Ga4P2AsSb (P3m1, #156) / DFT (PBEsol) / enthalpy of formation -0.25 eV atom⁻¹
AlNi5La12 (Immm, #71) / r2SCAN meta-GGA / density of states at the Fermi level 0.88 per eV per atom
AlB2-type TbB2 / revTPSS / cell volume per atom 12.0 A^3/atom; vs lab value: volume 12.20 Å³/atom (diffraction)
Ag4LaCa2 (Immm, #71) / r2SCAN meta-GGA / width of the hyperbolic region 0.00 eV / average interband contribution to Im(ε) in the 800–2500 nm range 37